| Element | Atomic electron affinity (eV) |
|---|---|
| Te | 1.97 |
| I | 3.06 |
| Xe | unbound |
| Cs | 0.47 |
| Ba | 0.14 |
| La | 0.56 |